Simulation summary

Compound & Symmetry & Case & Functional & Remark & Result & experiment \\
\hline
WMn2P12 & C2/c & - & HSE06 hybrid DFT & - & theoretical band gap E$_{g}$ 0.54 eV & - \\
lithium scandium rhodium oxide Li$_{3}$Sc$_{3}$RhO$_{8}$ & R-3m & - & HSE06 hybrid DFT & - & theoretical smallest valence-to-conduction band separation at the same k-point 1.82 eV & - \\
LaMg$_{4}$Cu$_{2}$ intermetallic & P4$_{2}$/mnm & - & r2SCAN meta-GGA & - & 5d orbital population per La atom (occupied states) 2.8; mean energy of the filled lanthanum 5d states measured from the Fermi level -1.71 eV; 4f orbital population per La atom (occupied states) 0.1; mean energy of the filled lanthanum 4f states measured from the Fermi level -1.42 eV; 3d orbital population per Cu atom (occupied states) 9.8; mean energy of the filled copper 3d states measured from the Fermi level -3.11 eV & - \\
manganese scandium fluoride MnScF$_{7}$ & Imma & - & r²SCAN+U & - & density 3.00 g/cm³; energy relative to competing phases 35 meV/atom & - \\
titanium tin oxide TiSnO$_{4}$ & Cmmm & on the lattice of HfSnO4 & DD-RSH-CAM & - & theoretical band gap E$_{g}$ 3.82 eV & - \\
barium strontium oxide BaSrO$_{4}$ & Cmmm & - & RS-DDH & - & theoretical minimum direct band gap 5.479 eV & - \\
Pm-3n Mo3Si(100) on R-3c AlF3(01-12) & - & - & r²SCAN+rVV10 with HSE06 band edges & this method failed a lab check: a barrier's change between two metals on one substrate & electron injection barrier 2.08 eV; hole injection barrier 8.66 eV & - \\
CrNpF6 & R-3 & - & HSE06 hybrid DFT & - & theoretical smallest valence-to-conduction band separation at the same k-point 2.52 eV & - \\
FrSnBr3 & Pm-3m & neutral Br vacancy, 35-atom cell, from the pure elements & PET-MAD-S 1.6+D3(BJ) (machine-learned potential) & - & formation energy 2.83 eV & - \\
hafnium silicide Hf$_{3}$Si$_{2}$ & P4/mbm & - & r2SCAN meta-GGA & - & imaginary part of the interband dielectric function at 0.5 eV 52; imaginary part of the interband dielectric function at 0.75 eV 42; imaginary part of the interband dielectric function at 1 eV 25; imaginary part of the interband dielectric function at 1.25 eV 18; imaginary part of the interband dielectric function at 1.5 eV 18; imaginary part of the interband dielectric function at 2 eV 19 & - \\
Pb2SeTe & Pmn21 & - & TASK & - & theoretical band gap E$_{g}$ 1.42 eV & PbSe0.5Te0.5 (alloy, Fm-3m): band gap 0.3 eV (300 K, optical gap) \\
copper tungsten telluride Cu$_{2}$WTe$_{4}$ & I-42m & - & r²SCAN+rVV10 & - & E$_{form}$ -0.06 eV per atom & - \\
Ca4(CN2)N2 & Pnma & Li on Ca's site, site 4c at 0.11 0.25 0.17, in the growth that favours it most & r²SCAN with HSE06 band edges & - & formation energy with the Fermi level at midgap 0.84 eV & - \\
beryllium zinc tin arsenide BeZnSn$_{2}$As$_{4}$ & I-42m & valence-band holes & r²SCAN with spin–orbit coupling & The undoped crystal's own electrons and holes change the coefficient by 10 μV/K or more up to 10¹⁸ per cm³ at 600 K and up to 10¹⁹ at 900 K, and the second set's often at heavier doping and lower temperature too. Those values, of which some even have their sign reversed, hang on the gap, and on giving electrons and holes the same relaxation time. r2SCAN usually makes a gap too narrow. HSE06 gives these bands a gap of 0.73 eV & largest ratio of power factor to scattering time at room temperature 8.0 ×10¹⁰ W/(m K² s); largest ratio of power factor to scattering time at 600 K 28 ×10¹⁰ W/(m K² s); largest ratio of power factor to scattering time at 900 K 53 ×10¹⁰ W/(m K² s) & - \\
chromium molybdenum oxide Cr$_{2}$MoO$_{8}$ & Cm & - & HSE06 hybrid DFT & - & theoretical band gap E$_{g}$ 2.71 eV & - \\
Mn$_{2}$Cu$_{2}$Al$_{3}$ intermetallic & Cmmm & - & r2SCAN meta-GGA & - & electronic density of states at the Fermi level N(E$_{F}$) 0.34 per eV per atom & - \\
Zr4C3N & R-3m & - & r2SCAN meta-GGA & - & rigidity modulus 181 GPa; modulus of elasticity 433 GPa & - \\
Ca4AuZn & P4/mmm & - & r2SCAN meta-GGA & metallic, and in good metals electrons carry most of the heat & κ$_{e}$ (Wiedemann–Franz, 300 K) 39 W m-1 K-1; ratio of bulk to shear moduli (K/G) 1.84; longitudinal sound velocity 3.61 km/s; transverse wave speed c$_{T}$ 2.03 km/s; Debye sound velocity v$_{D}$ 2.26 km/s; T$_{D}$ 217 K; minimum lattice thermal conductivity κ$_{min}$ 0.44 W m-1 K-1 & - \\
silicon lanthanum zirconium oxynitride glass (La/(Si+La+Zr) = 0.3, Zr/(Si+La+Zr) = 0.19, N/(N+O) = 0.35) & - & - & r²SCAN+rVV10 & a learned potential made the glass & mean Born charge of La 4.12 e; mean Born charge of N -2.66 e; mean Born charge of O -2.27 e; mean Born charge of Si 3.27 e; mean Born charge of Zr 4.65 e & - \\
LuGG & Ia-3d & Lu vacancy defect ($\mathrm{Vac_{Lu}}$), in the growth that favours it most & r²SCAN with HSE06 band edges & - & formation energy with the Fermi level at midgap 3.60 eV & - \\
Cu5O4(PO4)2 & P-1 & - & r2SCAN meta-GGA & - & average Cu Bader charge 1.37 e; average P Bader charge 3.86 e; average O Bader charge -1.22 e & - \\
Sr3Lu4O9 & R32 & - & r²SCAN0, of the electrons alone, at long wavelengths & - & n$_{max}$ − n$_{min}$ 0.029; optical refractive index 1.839 & - \\
tetragonal dimagnesium cobalt pentahydride & - & - & r2SCAN meta-GGA & - & conduction-band Fröhlich electron–phonon coupling constant 1.31; electron polaron stabilization energy 60 meV; polaron mass for electrons 0.86 m0; Fröhlich α (holes) 2.51; stabilisation energy of the hole polaron 118 meV; hole-polaron mass m$_{pol}$ 4.3 m0 & - \\
SrVO$_{2}$(PO$_{4}$) & P2$_{1}$/c & at 600 K & r2SCAN meta-GGA & - & frequency below which phonons contribute 50% of κ$_{L}$ in 100 nm grains 59 cm⁻¹; frequency below which phonons contribute 90% of κ$_{L}$ in 100 nm grains 291 cm⁻¹ & - \\
KPbRhBr6 & P-31c & - & r²SCAN+rVV10 & - & principal component of the electric field gradient at the rhodium site 0.84 ×10²¹ V/m²; EFG asymmetry parameter η at the Rh site 0.00; principal component of the electric field gradient at the bromine site 35.2 ×10²¹ V/m²; EFG asymmetry parameter η at the Br site 0.56; magnitude of the Br quadrupole coupling constant 263 MHz; highest nuclear quadrupole resonance frequency of bromine 138 MHz & - \\
Mg2VI6 & C2/m & sheet, 1 layer & EV93 & - & conduction-band effective mass 1.65 m0 & - \\
Cs3Nb2AsSe11 & Cc & - & r²SCAN+rVV10 & - & average QTAIM atomic volume of Cs 37.4 Å^3; average QTAIM atomic volume of Nb 13.3 Å^3; average QTAIM atomic volume of As 25.2 Å^3; average QTAIM atomic volume of Se 33.1 Å^3 & - \\
NdCo9Si4 & I4/mcm & (100) surface & r2SCAN meta-GGA & - & vacuum work function 3.76 eV & - \\
Cu2ZnTiS4 & I-42m & - & r²SCAN with spin–orbit coupling & The undoped crystal's own electrons and holes change the coefficient by 10 μV/K or more up to 10¹⁸ per cm³ at 600 K and up to 10¹⁹ at 900 K, and the second set's often at heavier doping and lower temperature too. Those values, of which some even have their sign reversed, hang on the gap, and on giving electrons and holes the same relaxation time. r2SCAN usually makes a gap too narrow. HSE06 gives these bands a gap of 1.64 eV & undoped Seebeck coefficient at 600 K in the density-of-states scattering model -574 μV/K; undoped Seebeck coefficient at 900 K in the density-of-states scattering model -389 μV/K & - \\
LuAu$_{2}$ intermetallic & P6/mmm & +3.6% uniaxial strain along [0001], other dimensions held & DFT (PBEsol) & doubtful & strain energy E$_{s}$ 10.20 meV/atom & - \\
Sr2P7Br & P21/m & - & r2SCAN meta-GGA & - & conduction-band effective mass along b 0.40 m0; effective electron mass at 24° to the [10−1] direction 0.91 m0; effective electron mass at 10° to the [101] direction 1.2 m0 & - \\
mercury zinc oxide Hg$_{2}$ZnO$_{3}$ & Cmc2$_{1}$ & - & r2SCAN meta-GGA & - & principal component of the electric field gradient at the zinc site -0.73 ×10²¹ V/m²; EFG asymmetry parameter η at the Zn site 0.99; magnitude of the Zn quadrupole coupling constant 2.15 MHz; highest nuclear quadrupole resonance frequency of zinc 0.569 MHz & - \\